First-principles data

With r²SCAN+U, we obtain for IrFeSrO₆ (P312) an entropy of lattice vibrations at 50 K of 17.1 J/(mol K), an entropy of lattice vibrations at 100 K of 54.0 J/(mol K), an entropy of lattice vibrations at 200 K of 127.8 J/(mol K), an entropy of lattice vibrations at 298 K of 189.9 J/(mol K), an entropy of lattice vibrations at 600 K of 325.8 J/(mol K) and an entropy of lattice vibrations at 1000 K of 434.7 J/(mol K). Calculations on MnCu₃Se₄ (P-43m) with r2SCAN meta-GGA yield an entropy of lattice vibrations at 50 K of 42.4 J/(mol K), an entropy of lattice vibrations at 100 K of 112.8 J/(mol K), an entropy of lattice vibrations at 200 K of 223.2 J/(mol K), an entropy of lattice vibrations at 298 K of 296.8 J/(mol K), an entropy of lattice vibrations at 600 K of 432.0 J/(mol K) and an entropy of lattice vibrations at 1000 K of 533.6 J/(mol K). With r2SCAN meta-GGA, we obtain for MoP (molybdenum monophosphide) (I4₁md) an entropy of lattice vibrations at 50 K of 1.4 J/(mol K), an entropy of lattice vibrations at 100 K of 8.8 J/(mol K), an entropy of lattice vibrations at 200 K of 27.8 J/(mol K), an entropy of lattice vibrations at 298 K of 43.6 J/(mol K), an entropy of lattice vibrations at 600 K of 75.6 J/(mol K) and an entropy of lattice vibrations at 1000 K of 100.4 J/(mol K). Calculations on In₂CaBa₂As₄ (C2/m) with r²SCAN+rVV10 yield an entropy of lattice vibrations at 50 K of 59.4 J/(mol K), an entropy of lattice vibrations at 100 K of 155.7 J/(mol K), an entropy of lattice vibrations at 200 K of 288.9 J/(mol K), an entropy of lattice vibrations at 298 K of 374.4 J/(mol K), an entropy of lattice vibrations at 600 K of 528.3 J/(mol K) and an entropy of lattice vibrations at 1000 K of 642.6 J/(mol K). Calculations on Bi₃In₅ (I4/mcm) with r²SCAN+rVV10 yield an entropy of lattice vibrations at 50 K of 144.0 J/(mol K), an entropy of lattice vibrations at 100 K of 263.2 J/(mol K), an entropy of lattice vibrations at 200 K of 396.0 J/(mol K), an entropy of lattice vibrations at 298 K of 475.2 J/(mol K), an entropy of lattice vibrations at 600 K of 613.6 J/(mol K) and an entropy of lattice vibrations at 1000 K of 716.0 J/(mol K). Calculations on LaKSiSe₄ (P2₁) with r²SCAN+rVV10 yield an entropy of lattice vibrations at 50 K of 44.8 J/(mol K), an entropy of lattice vibrations at 100 K of 112.7 J/(mol K), an entropy of lattice vibrations at 200 K of 208.6 J/(mol K), an entropy of lattice vibrations at 298 K of 271.6 J/(mol K), an entropy of lattice vibrations at 600 K of 389.2 J/(mol K) and an entropy of lattice vibrations at 1000 K of 477.4 J/(mol K). Calculations on Ru₂MgSc₃ (P4/mmm) with r2SCAN meta-GGA yield an entropy of lattice vibrations at 50 K of 11.4 J/(mol K), an entropy of lattice vibrations at 100 K of 51.6 J/(mol K), an entropy of lattice vibrations at 200 K of 127.8 J/(mol K), an entropy of lattice vibrations at 298 K of 181.8 J/(mol K), an entropy of lattice vibrations at 600 K of 282.6 J/(mol K) and an entropy of lattice vibrations at 1000 K of 358.2 J/(mol K). Calculations on Y₂Mo₃O₁₂ (yttrium molybdate) (Pba2) with r2SCAN meta-GGA yield an entropy of lattice vibrations at 50 K of 36 J/(mol K), an entropy of lattice vibrations at 100 K of 112 J/(mol K), an entropy of lattice vibrations at 200 K of 262 J/(mol K), an entropy of lattice vibrations at 298 K of 377 J/(mol K), an entropy of lattice vibrations at 600 K of 626 J/(mol K) and an entropy of lattice vibrations at 1000 K of 830 J/(mol K). In the lab, ZnCr2O4 (Fd-3m) shows a standard entropy of 128.6 J/(mol K) (298.15 K, adiabatic calorimetry). Calculations on ZnCr₂O₄ (zinc chromite) (Fd-3m) with r²SCAN+U yield an entropy of lattice vibrations at 50 K of 3.5 J/(mol K), an entropy of lattice vibrations at 100 K of 18.9 J/(mol K), an entropy of lattice vibrations at 200 K of 63.0 J/(mol K), an entropy of lattice vibrations at 298 K of 106.4 J/(mol K), an entropy of lattice vibrations at 600 K of 208.6 J/(mol K) and an entropy of lattice vibrations at 1000 K of 292.6 J/(mol K). Calculations on orthorhombic lanthanum orthoferrite (LaFeO3) with r²SCAN+U yield an entropy of lattice vibrations at 50 K of 7.0 J/(mol K), an entropy of lattice vibrations at 100 K of 27.5 J/(mol K), an entropy of lattice vibrations at 200 K of 72.0 J/(mol K), an entropy of lattice vibrations at 298 K of 109.5 J/(mol K), an entropy of lattice vibrations at 600 K of 187.0 J/(mol K) and an entropy of lattice vibrations at 1000 K of 249.0 J/(mol K). With r2SCAN meta-GGA, we obtain for Pb₂SeO₄F₂ (C2/c) an entropy of lattice vibrations at 50 K of 43.2 J/(mol K), an entropy of lattice vibrations at 100 K of 105.3 J/(mol K), an entropy of lattice vibrations at 200 K of 202.5 J/(mol K), an entropy of lattice vibrations at 298 K of 271.8 J/(mol K), an entropy of lattice vibrations at 600 K of 411.3 J/(mol K) and an entropy of lattice vibrations at 1000 K of 521.1 J/(mol K). Calculations on La3Ge6N11 (P4bm) with r2SCAN meta-GGA yield an entropy of lattice vibrations at 50 K of 28 J/(mol K), an entropy of lattice vibrations at 100 K of 104 J/(mol K), an entropy of lattice vibrations at 200 K of 258 J/(mol K), an entropy of lattice vibrations at 298 K of 388 J/(mol K), an entropy of lattice vibrations at 600 K of 676 J/(mol K) and an entropy of lattice vibrations at 1000 K of 916 J/(mol K). Calculations on YPS (Pnma) with r2SCAN meta-GGA yield an entropy of lattice vibrations at 50 K of 4.5 J/(mol K), an entropy of lattice vibrations at 100 K of 20.7 J/(mol K), an entropy of lattice vibrations at 200 K of 54.6 J/(mol K), an entropy of lattice vibrations at 298 K of 80.1 J/(mol K), an entropy of lattice vibrations at 600 K of 129.3 J/(mol K) and an entropy of lattice vibrations at 1000 K of 166.8 J/(mol K). Calculations on Mg4MnTe4Se (I-4) with r²SCAN+rVV10 yield an entropy of lattice vibrations at 50 K of 65 J/(mol K), an entropy of lattice vibrations at 100 K of 152 J/(mol K), an entropy of lattice vibrations at 200 K of 285 J/(mol K), an entropy of lattice vibrations at 298 K of 376 J/(mol K), an entropy of lattice vibrations at 600 K of 545 J/(mol K) and an entropy of lattice vibrations at 1000 K of 671 J/(mol K). Calculations on CrTiWO6 (P42nm) with r²SCAN+U yield an entropy of lattice vibrations at 50 K of 6.3 J/(mol K), an entropy of lattice vibrations at 100 K of 27.9 J/(mol K), an entropy of lattice vibrations at 200 K of 88.2 J/(mol K), an entropy of lattice vibrations at 298 K of 145.8 J/(mol K), an entropy of lattice vibrations at 600 K of 277.2 J/(mol K) and an entropy of lattice vibrations at 1000 K of 385.2 J/(mol K). Calculations on Heusler InMnNi₂ with r2SCAN meta-GGA yield an entropy of lattice vibrations at 50 K of 11.2 J/(mol K), an entropy of lattice vibrations at 100 K of 42.0 J/(mol K), an entropy of lattice vibrations at 200 K of 95.6 J/(mol K), an entropy of lattice vibrations at 298 K of 132.0 J/(mol K), an entropy of lattice vibrations at 600 K of 199.6 J/(mol K) and an entropy of lattice vibrations at 1000 K of 250.4 J/(mol K). Calculations on SrCu2Ga (R-3m) with r2SCAN meta-GGA yield an entropy of lattice vibrations at 50 K of 21.2 J/(mol K), an entropy of lattice vibrations at 100 K of 61.2 J/(mol K), an entropy of lattice vibrations at 200 K of 119.2 J/(mol K), an entropy of lattice vibrations at 298 K of 156.8 J/(mol K), an entropy of lattice vibrations at 600 K of 225.2 J/(mol K) and an entropy of lattice vibrations at 1000 K of 275.6 J/(mol K). With r2SCAN meta-GGA, we obtain for Pt3Cd (Cmmm) an entropy of lattice vibrations at 50 K of 22.8 J/(mol K), an entropy of lattice vibrations at 100 K of 66.0 J/(mol K), an entropy of lattice vibrations at 200 K of 126.4 J/(mol K), an entropy of lattice vibrations at 298 K of 164.8 J/(mol K), an entropy of lattice vibrations at 600 K of 233.2 J/(mol K) and an entropy of lattice vibrations at 1000 K of 284.0 J/(mol K). Calculations on LaHf2F11 (Ibam) with r2SCAN meta-GGA yield an entropy of lattice vibrations at 50 K of 36 J/(mol K), an entropy of lattice vibrations at 100 K of 112 J/(mol K), an entropy of lattice vibrations at 200 K of 256 J/(mol K), an entropy of lattice vibrations at 298 K of 367 J/(mol K), an entropy of lattice vibrations at 600 K of 589 J/(mol K) and an entropy of lattice vibrations at 1000 K of 763 J/(mol K). Calculations on ZnLaAsSe (R-3m) with r²SCAN+rVV10 yield an entropy of lattice vibrations at 50 K of 23.6 J/(mol K), an entropy of lattice vibrations at 100 K of 64.0 J/(mol K), an entropy of lattice vibrations at 200 K of 122.8 J/(mol K), an entropy of lattice vibrations at 298 K of 160.4 J/(mol K), an entropy of lattice vibrations at 600 K of 228.8 J/(mol K) and an entropy of lattice vibrations at 1000 K of 279.6 J/(mol K). Calculations on Ag2SnF7 (C2/c) with r2SCAN meta-GGA yield an entropy of lattice vibrations at 50 K of 36 J/(mol K), an entropy of lattice vibrations at 100 K of 97 J/(mol K), an entropy of lattice vibrations at 200 K of 205 J/(mol K), an entropy of lattice vibrations at 298 K of 287 J/(mol K), an entropy of lattice vibrations at 600 K of 448 J/(mol K) and an entropy of lattice vibrations at 1000 K of 572 J/(mol K). Calculations on TiTb₂O₅ (Pnma) with r2SCAN meta-GGA yield an entropy of lattice vibrations at 50 K of 10.4 J/(mol K), an entropy of lattice vibrations at 100 K of 39.2 J/(mol K), an entropy of lattice vibrations at 200 K of 104.0 J/(mol K), an entropy of lattice vibrations at 298 K of 160.0 J/(mol K), an entropy of lattice vibrations at 600 K of 280.8 J/(mol K) and an entropy of lattice vibrations at 1000 K of 377.6 J/(mol K). Experiment gives BaI2(H2O)2 (orthorhombic) a standard entropy of 247 J/(mol K). With r2SCAN meta-GGA, we obtain for BaI₂·2H₂O (C2/c) an entropy of lattice vibrations at 50 K of 47.7 J/(mol K), an entropy of lattice vibrations at 100 K of 105.3 J/(mol K), an entropy of lattice vibrations at 200 K of 186.3 J/(mol K), an entropy of lattice vibrations at 298 K of 242.1 J/(mol K), an entropy of lattice vibrations at 600 K of 355.5 J/(mol K) and an entropy of lattice vibrations at 1000 K of 447.3 J/(mol K). With r²SCAN+rVV10, we obtain for MgH₄S₂I₂ (Cmm2) an entropy of lattice vibrations at 50 K of 44.1 J/(mol K), an entropy of lattice vibrations at 100 K of 105.3 J/(mol K), an entropy of lattice vibrations at 200 K of 192.6 J/(mol K), an entropy of lattice vibrations at 298 K of 253.8 J/(mol K), an entropy of lattice vibrations at 600 K of 373.5 J/(mol K) and an entropy of lattice vibrations at 1000 K of 470.7 J/(mol K).